Computed values

* TiCrI6 (space group #146), free-standing 2D crystal, 3-layer slab: PBE+D3(BJ) cleaving energy 0.29 J/m2
* TlInPb2 (space group R-3m): PBEsol, harmonic lowest Γ-point optical phonon frequency (PBEsol, negative if imaginary) 22 cm-1, PBEsol maximum zone-center phonon frequency without the nonanalytic term 99 cm-1, minimum phonon wavenumber over wave vectors that double the unit cell (DFT-PBEsol, negative when imaginary) 12 cm-1, largest imaginary phonon frequency from PBEsol (shown as negative, 0 if none) 0 cm-1, upper edge of the PBEsol phonon spectrum 99 cm-1, PBEsol mean phonon frequency ⟨ω⟩ 53 cm-1
* ordered Mg0.5Zn0.5O (space group #123): GW (G0W0 from PBE) calculated lowest direct band-gap energy E_dir 4.454 eV [lab value: Mg0.5Zn0.5O (alloy, P63mc): band gap 4.5 eV (film)]
* ThNiSi (space group #109): DFT (r2SCAN) calculated density 9.09 g cm⁻³, E_hull (compound itself excluded from the hull) -36 meV/atom, cohesive energy 5.92 eV atom⁻¹, DOS at the Fermi level 0.77 per eV per atom
* zinc-blende gallium monophosphide (space group #216): DFT-PBEsol calculated density 4.155 g cm⁻³, ⟨dNN⟩ 2.356 Å, a 5.440 Å, average nearest-neighbor distance at the 4-coordinate P site 2.356 Å [lab value: density 4.138 g/cm³ (cubic, 300 K), a = 5.45 Å (300 K)]
* BaPb2P2 (space group #164): PET-OMat-S+D3(BJ) (machine-learned potential) minimum optical phonon frequency ω_min at the Γ point (imaginary modes negative) 62.20 cm-1
* VMn (space group #221): DFT (r2SCAN) total magnetic moment per atom 0.10 μB per atom
* disodium tetrafluoroberyllate (Na2BeF4) (space group #14): DFT (r2SCAN) formation enthalpy -3.25 eV atom⁻¹
* PrRu4Si2 (space group Cmmm), no spin: DFT-PBE formation enthalpy -0.53 eV atom⁻¹
* MoSTe (space group #160), uniaxial strain ε = +2% along [1-100]: GW (G0W0 from PBE) calculated lowest direct band-gap energy E_dir 1.717 eV
* alpha-sodium aluminum dioxide: r2SCAN+rVV10 total magnetic moment per atom 0.00 μB per atom
* ordered AuBr0.5Cl0.5 (space group #109): G0W0 with spin-orbit coupling calculated VBM–CBM gap 2.51 eV
* platinum disulphide (PtS2) (space group #164): a calculation of effective masses (r2SCAN on HSE06+D3's structure, without spin-orbit coupling) hole effective mass in the lightest direction 0.45 mₑ, largest principal effective mass of holes 0.70 mₑ, splitting between the top two valence bands at the VBM 1.61 eV, minimum interband spacing to the next-higher band over near-edge electron states 0.60 eV, minimum energy spacing between the highest and second-highest valence bands near the band edge 1.48 eV, average effective mass of the heavier carrier (r2SCAN) 0.59 mₑ
* LaNiO2 (space group #123), double counting: following, kelvin: 600: PBEsol+DMFT at 600 K, paramagnetic Eg (DMFT, paramagnetic) 0.0 eV, largest long-lived local moment along one axis in paramagnetic DMFT 0.8 μB, highest DMFT-calculated instantaneous local moment along the quantization axis 1.08 μB
* ordered Sn0.875Si0.125 (space group #215): PET-OMAD-S (machine-learned potential) arithmetic mean of the Voigt and Reuss shear moduli 17.65 GPa, E_Hill 46.64 GPa, largest normal-mode wavenumber at the simulation cell's Brillouin-zone center 296.3 cm-1, enthalpy of mixing ΔH_mix with respect to pure Fd-3m tin and Fd-3m silicon 52.42 meV/atom, Poisson's ratio νH in the Hill approximation 0.321, empirically estimated Vickers hardness 2.665 GPa
* Nd2Ti3O9 (space group C2/m): DFT (r2SCAN) (remark: without LO-TO splitting) top zone-centre optical mode 948 cm-1
* SmRhIn5 (space group #123): DFT (r2SCAN) mean atomic volume 23.2 Å³ per atom
* PtAl4 (space group #139): EAM (force field) minimum optical phonon frequency ω_min at the Γ point (imaginary modes negative) 83.61 cm-1
* TaVC2 (space group #160): PET-OMat-S (machine-learned potential) minimum optical phonon frequency ω_min at the Γ point (imaginary modes negative) 115.9 cm-1
* cubic boron nitride, uniaxial strain ε = -3% along [110]: non-SCC DFTB (tight binding) mean atomic volume 6.2 Å³ per atom [lab value: unstrained BN (F-43m): volume 5.91 Å³/atom (diffraction)]
* AlBPSb (space group P3m1), on the lattice of GaBPSb: RPBE calculated lowest direct band-gap energy E_dir 1.010 eV
* ordered Sc0.5In0.5N (space group #160): DFT-PBEsol directionally averaged long-wavelength refractive index 2.665
* Na2VO2N (space group #20): hybrid DFT (HSE06) calculated min. direct gap 2.94 eV
* ZrTa2C3 (space group #164): DFT-PBE average DOS within approximately ±0.2 eV of the Fermi level 0.290 states/eV per atom